Calculated properties

Task: estimate the r2SCAN result for MnTiNbSe4 (P1, No. 1).
Answer: E_hull 53 meV per atom, cohesive energy of the solid 4.59 eV per atom, DOS at the Fermi level 0.13 per eV per atom, band value of the electronic specific heat coefficient 2.24 mJ/(mol K²) and volumetric mass density 5.89 g/cc

Q: What does r2SCAN give for TiPt2Cu (I4/mmm, No. 139)?
A: The E_hull is 0.0 meV per atom, the cohesive energy of the solid is 5.81 eV per atom, the DOS at the Fermi level is 0.43 per eV per atom, the band value of the electronic specific heat coefficient is 4.04 mJ/(mol K²), the volumetric mass density is 14.63 g/cc and the energy of formation including the spin-orbit interaction is -0.806 eV per atom.

Task: estimate the r²SCAN+rVV10 result for Ba3Au2Zn2Sb4 (P-3m1, No. 164).
Answer: E_hull 33 meV per atom, cohesive energy of the solid 3.47 eV per atom, DOS at the Fermi level 0.04 per eV per atom, band value of the electronic specific heat coefficient 1.0 mJ/(mol K²), volumetric mass density 7.18 g/cc and energy of formation including the spin-orbit interaction -0.852 eV per atom

Q: What does r2SCAN give for Hf7ZrO16 (I-4m2)?
A: The isochoric molar heat capacity at 50 K is 86 J/(mol K), the isochoric molar heat capacity at 100 K is 199 J/(mol K), the isochoric molar heat capacity at 200 K is 360 J/(mol K), the isochoric molar heat capacity at 298 K is 454 J/(mol K), the isochoric molar heat capacity at 600 K is 552 J/(mol K) and the isochoric molar heat capacity at 1000 K is 581 J/(mol K).

Experimentally, AgGaTe2 (I-42d) has a standard entropy of 186.8 J/(mol K) (298 K, EMF) and a volume of 29.51 Å³/atom (diffraction).
Q: What does self-consistent phonons (a learned potential corrected by r²SCAN, on DFT's structure as the potential relaxed it when warm) give for chalcopyrite silver gallium ditelluride (AgGaTe2)?
A: The S_vib (300 K, SCPH, r2SCAN-corrected MLIP) is 179.2 J/(mol K), the F_vib(300 K, SCPH, r2SCAN-corrected MLIP) is -59.2 meV per atom, the equilibrium volume at room temperature (SCPH, r2SCAN-corrected MLIP) is 31.00 Å^3/atom and the SCPH anharmonicity parameter σ at room temperature with an interatomic potential corrected to the r2SCAN level is 0.283.

Q: What does r2SCAN give for Ca7Ni4Ge13 (P4/m, No. 83)?
A: The E_hull is 54 meV per atom, the cohesive energy of the solid is 4.01 eV per atom, the DOS at the Fermi level is 0.42 per eV per atom, the band value of the electronic specific heat coefficient is 23.5 mJ/(mol K²) and the volumetric mass density is 5.30 g/cc.

Task: estimate the PBEsol+DMFT result for Sc3Ni2Ag (P4/mmm, No. 123) (biaxially strained by -1.2% in the (100) plane).
Answer: electronic heat capacity coefficient 10.554 mJ/(mol K²)

Task: estimate the r2SCAN result for SrCu2S2 (Pnma, No. 62).
Answer: 50 K vibrational entropy 21.0 J/(mol K), 100 K vibrational entropy 64.0 J/(mol K), 200 K vibrational entropy 131.0 J/(mol K), 298 K vibrational entropy 176.5 J/(mol K), 600 K vibrational entropy 261.0 J/(mol K) and 1000 K vibrational entropy 324.0 J/(mol K)

As measured, TiNiSn (F-43m) has a linear thermal expansion coefficient of 10.3 10⁻⁶/K (cubic half-Heusler, 295 K, temperature-dependent powder X-ray diffraction).
Q: What does PET-OMAD-S (machine-learned potential) give for half-Heusler titanium nickel stannide (TiNiSn)?
A: The minimum optical phonon frequency ω_min at the Γ point (imaginary modes negative) is 225.7 cm^-1, the mean linear thermal expansivity at room temperature is 9.015 ppm/K, the Grüneisen parameter at room temperature is 1.480, the CP(T = 300 K) is 69.99 J/(mol K) and the 298.15 K entropy is 87.87 J/(mol K).

Task: estimate the r2SCAN result for HoN (Fm-3m).
Answer: isochoric molar heat capacity at 50 K 9.0 J/(mol K), isochoric molar heat capacity at 100 K 21.0 J/(mol K), isochoric molar heat capacity at 200 K 35.4 J/(mol K), isochoric molar heat capacity at 298 K 41.8 J/(mol K), isochoric molar heat capacity at 600 K 47.6 J/(mol K) and isochoric molar heat capacity at 1000 K 49.0 J/(mol K)

Q: What does r2SCAN give for Zr2NiP (Amm2, No. 38)?
A: The E_hull is 17 meV per atom, the cohesive energy of the solid is 5.92 eV per atom, the DOS at the Fermi level is 0.68 per eV per atom, the band value of the electronic specific heat coefficient is 6.44 mJ/(mol K²) and the volumetric mass density is 6.77 g/cc.

Task: estimate the r2SCAN result for Sr3LaAl8 (R3m, No. 160).
Answer: E_hull 14 meV per atom, cohesive energy of the solid 3.52 eV per atom, DOS at the Fermi level 0.40 per eV per atom, band value of the electronic specific heat coefficient 11.3 mJ/(mol K²) and volumetric mass density 3.69 g/cc

Task: estimate the r²SCAN+rVV10 result for Tl2SbF5 (Cmcm, No. 63).
Answer: 50 K vibrational entropy 66.4 J/(mol K), 100 K vibrational entropy 140.0 J/(mol K), 200 K vibrational entropy 243.2 J/(mol K), 298 K vibrational entropy 313.6 J/(mol K), 600 K vibrational entropy 447.2 J/(mol K) and 1000 K vibrational entropy 547.2 J/(mol K)

Q: What does r2SCAN give for ZrCo5P2 (Immm, No. 71)?
A: The E_hull is 146 meV per atom, the cohesive energy of the solid is 5.03 eV per atom, the DOS at the Fermi level is 0.51 per eV per atom, the band value of the electronic specific heat coefficient is 9.60 mJ/(mol K²) and the volumetric mass density is 7.92 g/cc.

Task: estimate the r2SCAN result for NbW2Mo (Immm).
Answer: E_hull 9 meV per atom, cohesive energy of the solid 7.08 eV per atom, DOS at the Fermi level 0.40 per eV per atom, band value of the electronic specific heat coefficient 3.76 mJ/(mol K²), volumetric mass density 14.2 g/cc and energy of formation including the spin-orbit interaction -0.069 eV per atom

Task: estimate the r²SCAN+rVV10 result for Ba3AuAs (C2/m, No. 12).
Answer: E_hull 79 meV per atom, cohesive energy of the solid 3.63 eV per atom, DOS at the Fermi level 0.60 per eV per atom, band value of the electronic specific heat coefficient 7.00 mJ/(mol K²), volumetric mass density 6.12 g/cc and energy of formation including the spin-orbit interaction -0.917 eV per atom

Task: estimate the PBEsol+DMFT result for MoGa (I41/amd, No. 141).
Answer: electronic heat capacity coefficient 3.090 mJ/(mol K²)

Task: estimate the r2SCAN result for Hf4Au2CN (P-3m1).
Answer: E_hull 98 meV per atom, cohesive energy of the solid 6.57 eV per atom, DOS at the Fermi level 0.57 per eV per atom, band value of the electronic specific heat coefficient 10.72 mJ/(mol K²), volumetric mass density 14.61 g/cc and energy of formation including the spin-orbit interaction -0.994 eV per atom

Q: What does PBEsol+DMFT give for ordered Fe3Si0.5Ge0.5 (Pm-3, No. 200) (1:1 superlattice)?
A: The electronic heat capacity coefficient is 79.92 mJ/(mol K²).

Task: estimate the PET-MAD, by thermodynamic integration result for CaCu2P2 (I4/mmm, No. 139).
Answer: uMLIP-predicted melting point 1354 K, latent heat of fusion (universal MLIP) 105.5 kJ/mol and relative volume change upon melting from a universal machine-learning interatomic potential 14.0 %

Q: What does r2SCAN give for ScZrSe2 (Imm2, No. 44)?
A: The E_hull is 80 meV per atom, the cohesive energy of the solid is 5.31 eV per atom, the DOS at the Fermi level is 0.33 per eV per atom, the band value of the electronic specific heat coefficient is 3.16 mJ/(mol K²) and the volumetric mass density is 6.00 g/cc.

Q: What does r²SCAN+U give for FeSb2O6 (P42/mnm)?
A: The isochoric molar heat capacity at 50 K is 16.2 J/(mol K), the isochoric molar heat capacity at 100 K is 59.4 J/(mol K), the isochoric molar heat capacity at 200 K is 126.9 J/(mol K), the isochoric molar heat capacity at 298 K is 164.7 J/(mol K), the isochoric molar heat capacity at 600 K is 206.1 J/(mol K) and the isochoric molar heat capacity at 1000 K is 216.9 J/(mol K).

Q: What does r²SCAN+U give for BiFeO4 (I41md)?
A: The isochoric molar heat capacity at 50 K is 17.4 J/(mol K), the isochoric molar heat capacity at 100 K is 48.6 J/(mol K), the isochoric molar heat capacity at 200 K is 93.6 J/(mol K), the isochoric molar heat capacity at 298 K is 117.0 J/(mol K), the isochoric molar heat capacity at 600 K is 139.8 J/(mol K) and the isochoric molar heat capacity at 1000 K is 145.8 J/(mol K).

Q: What does r2SCAN give for Er3Al5O12 garnet?
A: The 50 K vibrational entropy is 14 J/(mol K), the 100 K vibrational entropy is 60 J/(mol K), the 200 K vibrational entropy is 182 J/(mol K), the 298 K vibrational entropy is 304 J/(mol K), the 600 K vibrational entropy is 586 J/(mol K) and the 1000 K vibrational entropy is 824 J/(mol K).

Q: What does r2SCAN give for TaPdP2 (Pnma, No. 62)?
A: The E_hull is 51 meV per atom, the cohesive energy of the solid is 5.42 eV per atom, the DOS at the Fermi level is 0.26 per eV per atom, the band value of the electronic specific heat coefficient is 2.48 mJ/(mol K²), the volumetric mass density is 9.69 g/cc and the energy of formation including the spin-orbit interaction is -0.708 eV per atom.

Task: estimate the PBEsol+DMFT result for WVO4 (I41md).
Answer: electronic heat capacity coefficient 9.678 mJ/(mol K²)

Q: What does r2SCAN give for ThMn4Al8 (I4/mmm, No. 139)?
A: The E_hull is 0.0 meV per atom, the cohesive energy of the solid is 4.01 eV per atom, the DOS at the Fermi level is 0.44 per eV per atom, the band value of the electronic specific heat coefficient is 13.5 mJ/(mol K²), the volumetric mass density is 5.34 g/cc and the energy of formation including the spin-orbit interaction is -0.351 eV per atom.

Task: estimate the PBEsol result for GaB2NP2 (P3m1).
Answer: minimum optical phonon frequency ω_min at the Γ point (imaginary modes negative) 141.5 cm^-1, mean linear thermal expansivity at room temperature 3.373 ppm/K, linear thermal expansion coefficient perpendicular to the c axis at room temperature 3.479 ppm/K, αc at room temperature 3.161 ppm/K, Grüneisen parameter at room temperature 0.748 and CP(T = 300 K) 95.46 J/(mol K)

Q: What does r2SCAN give for Sc2RhZn (Pmma, No. 51)?
A: The E_hull is 10 meV per atom, the cohesive energy of the solid is 4.47 eV per atom, the DOS at the Fermi level is 0.53 per eV per atom, the band value of the electronic specific heat coefficient is 4.96 mJ/(mol K²) and the volumetric mass density is 6.14 g/cc.

In experiments on Ta3Al (phase not stated), the formation enthalpy is -37.2 kJ/mol, or -0.0964 eV/atom (298 K, Knudsen effusion mass spectrometry).
Q: What does r2SCAN give for Ta3Al (Cmcm, No. 63)?
A: The E_hull is 38 meV per atom, the cohesive energy of the solid is 7.06 eV per atom, the DOS at the Fermi level is 0.40 per eV per atom, the band value of the electronic specific heat coefficient is 3.76 mJ/(mol K²), the volumetric mass density is 13.64 g/cc and the energy of formation including the spin-orbit interaction is -0.199 eV per atom.

As measured, Cu2Sb (P4/nmm) has a density of 8.42 g/cm³ (cuprostibite, calculated from cell, natural mineral, X-ray) and a formation enthalpy of -12.6 kJ/mol, or -0.0435 eV/atom (γ).
Q: What does r2SCAN give for cuprostibite (dicopper antimonide) (Cu2Sb)?
A: The E_hull is 31 meV per atom, the cohesive energy of the solid is 3.41 eV per atom, the DOS at the Fermi level is 0.27 per eV per atom, the band value of the electronic specific heat coefficient is 1.92 mJ/(mol K²), the volumetric mass density is 8.53 g/cc and the energy of formation including the spin-orbit interaction is 0.034 eV per atom.

Experiment gives unstrained NbN (phase not stated) a Sommerfeld coefficient of 2.6 mJ/(mol K²) (low-temperature specific heat).
Q: What does PBEsol+DMFT give for WC-type NbN (P-6m2) (+3% shear strain between [11-20] and [1-100])?
A: The electronic heat capacity coefficient is 0.260 mJ/(mol K²).